DFT results

| Compound | Symmetry | Case | experiment | Theory | Calculated electronic band gap [eV] |
|---|---|---|---|---|---|
| gray As | R-3m | - | As (Cmce): band gap 0.29 eV (quoted from a scanning tunnelling study) | hybrid DFT (HSE06) | 0.00 |
| CaCu2Si2 | I4/mmm | - | - | hybrid DFT (HSE06) | 0.00 |
| MgCdZn2O4 | Pmn21 | - | - | hybrid DFT (HSE06) | 2.64 |
| Zn2SiS4 | I-42m | - | - | r2SCANh | 4.11 |
| NaBC | P-6m2 | - | - | hybrid DFT (HSE06) | 1.06 |
| Sc3AlN4 | I4/mmm | +1% biaxial strain in the (001) plane, other dimensions held | - | HSEsol | 1.33 |
| In3PO4 | P63 | - | - | DD-r2SCANH with spin-orbit coupling | 1.08 |
| LuPO4 | I41/a | (001) surface, 11.0 Å film | bulk LuPO4 (I41/amd): band gap 8.3 eV | HISS | 7.65 |